First-principles data

[r2SCAN+rVV10 shifted to the HSE06 gap] C5H22B11NSn [P-1]: zero-frequency electronic refractive index = 1.83, clamped-ion dielectric permittivity ε(∞) = 3.33, RI at 589 nm = 1.86, long-wavelength birefringence = 0.124, optical birefringence at 589 nm = 0.142, Vd = 32
[r2SCAN shifted to the HSE06 gap] cubic CsPbF3 [Pm-3m]: zero-frequency electronic refractive index = 1.70, clamped-ion dielectric permittivity ε(∞) = 2.89, RI at 589 nm = 1.74, Vd = 24, E_onset (direct absorption, α = 1/μm) = 3.82 eV, calculated excess of the optical onset over the energy gap = 0.01 eV [expt.: refractive index 1.599 (powder, at 589 nm, grain immersion)]